| formula | space group | case | theory | remark | result | expt. |
|---|---|---|---|---|---|---|
| glassy GaGeSe (atomic ratio Ga:Ge:Se = 12:25:63) | - | - | r2SCAN+rVV10 | a learned potential made the glass; this method failed its lab check; its conductivities tend to be low | thermal conductivity at 300 K from Allen-Feldman theory 0.184 W/(m·K); thermal diffusivity coefficient at 300 K 0.134 mm²/s | - |
| Ni9Zn2Sn | P4/mmm | - | r2SCAN meta-GGA | - | DOS at EF with SOC 0.67 per eV per atom | - |
| monoclinic CdAl₄O₇ | #15 | - | r2SCAN, of the electrons alone, at long wavelengths | - | Δn 0.041; refraction index 1.692 | - |
| Mg8Sn2Si | C2/m | - | r2SCAN meta-GGA | - | average Bader charge of Mg 1.20 e; average Bader charge of Sn -2.99 e; average Bader charge of Si -3.34 e | - |
| orthorhombic BaRh₂Al₃ | #63 | - | r2SCAN meta-GGA | - | imaginary part of the interband dielectric function at 3 eV 7.2; imaginary part of the interband dielectric function at 5 eV 6.3 | - |
| tetragonal MnRh₄Al₅ | #123 | - | r2SCAN meta-GGA | - | shear modulus μ 104 GPa; E-modulus 261 GPa; Poisson's ratio ν 0.25; D_calc 7.49 g/cc; B 175 GPa; universal elastic anisotropy index 0.37 | - |
| orthorhombic Mg₅Au | #65 | - | r2SCAN meta-GGA | - | N_5d(EF) of Au in states/(eV·Au atom) 0.033 | - |
| hexagonal ruthenium monoboride | #187 | external pressure of 1.5 GPa | r2SCAN meta-GGA | - | a-axis length 2.854 Å; unit cell dimension c 2.844 Å; D_calc 9.258 g/cc; average nearest-neighbor distance ⟨dNN⟩ 2.177 Å; minimum distance from B to its nearest neighbors 2.177 Å; d_max from B to its first coordination shell 2.177 Å | RuB (P-6m2) at ambient pressure: a = 2.851, c = 2.855 Å (experimental value quoted from the source's ref. 10) |
| α-arsenic telluride(401) slab | #12 | - | r2SCAN+rVV10 | - | E_surf 0.2 J/m2 | - |
| cubic ordered Hg₀.₂₅Cd₀.₇₅S | #215 | conduction-band electrons | HSE06 with spin–orbit coupling | - | S (600 K, doping 1e+18 cm⁻³) -341 μV K⁻¹; S (600 K, doping 1e+19 cm⁻³) -160 μV K⁻¹; S (600 K, doping 1e+20 cm⁻³) -50 μV K⁻¹ | - |
| rhombohedral TaNbCo₃Ag | #160 | using the TaNbCo₃Cu cell parameters | DFT-LDA | - | density of states within about 0.2 eV of the Fermi energy 1.018 states/eV per atom | - |
| BaRhCu2 | R3m | neutral Ba vacancy, 32-atom cell, from the pure elements | r2SCAN+SOC | doubtful: it includes the strain energy of another functional's geometry | E_f 3.0 eV | - |
| monoclinic RbMoCl₆ | #15 | - | r2SCAN+U+rVV10 shifted to the HSE06 gap | - | calculated absorption onset energy minus bandgap 0.23 eV; optical absorption edge at 10 μm⁻¹ (direct transitions only) 2.10 eV; α_dir(589 nm) 10 per μm; ideal solar cell efficiency for a 0.5 μm thick absorber with direct absorption only 25.6 % | - |
| cubic MoCu₃ | #225 | - | PET-OMAD-S (machine-learned potential) | - | formation energy per atom 0.3 eV per atom | - |
| W4Fe5B6 | P4/mbm | - | r2SCAN meta-GGA | - | bulk modulus 280 GPa | - |
| monoclinic InSn₂GeTe₄ | #10 | - | r2SCAN+rVV10 | - | DOS(EF) 0.37 per eV per atom | - |
| tetragonal Cu₃MnS₄ | #121 | - | r2SCAN meta-GGA | - | bare conduction-electron plasma energy Ep 4.00 eV; minimum Drude plasma frequency over polarization directions 3.91 eV; ħω of the lowest plasmon 1.76 eV; photon-energy span of the clear window above the plasmon 0.33 eV; solar-weighted absorptance of an optically thick sample 49 %; luminous transmittance of a 10 nm thick film 70 % | - |
| tetragonal Sr₂Ag₄Sn₃Bi | #115 | - | r2SCAN meta-GGA | - | atomic volume 26 Å³ per atom | - |
| monoclinic Sc₆GeC₂S₃ | #12 | - | HSE06 hybrid DFT | - | calculated energy band gap 0.0 eV | - |
| monoclinic KMgCrTe₃ | #11 | - | r2SCAN+rVV10 | - | abs(CQ) for Mg 4.40 MHz; highest NQR transition frequency for Mg 1.29 MHz; Cr-site Vzz 2.23 ×10²¹ V/m²; asymmetry parameter η of the Cr EFG tensor 0.19; abs(CQ) for Cr 8.08 MHz; highest NQR transition frequency for Cr 4.06 MHz | - |
| tetragonal Pd₄Pt₄Bi | #139 | - | r2SCAN meta-GGA | metallic, and in good metals electrons carry most of the heat | ratio of bulk modulus to shear modulus 4.28; longitudinal wave speed cL 3.96 km s⁻¹; transverse sound velocity 1.67 km s⁻¹; average sound velocity 1.89 km s⁻¹; Debye temperature 224 K; lower limit of lattice thermal conductivity 0.64 W/(m·K) | - |
| C26H22Cu3N8O10 | P-1 | - | HSE06 hybrid DFT | - | calculated energy band gap 2.6 eV | - |
| rhombohedral CuAgS₂C₂O₆F₆ | #146 | - | HSE06+D3(BJ) | - | atomic volume 14 Å³ per atom | - |
| FePtAl2 | P4/mmm | - | r2SCAN meta-GGA | - | average Bader charge of Fe -0.69 e; average Bader charge of Pt -3.02 e; average Bader charge of Al 1.85 e | - |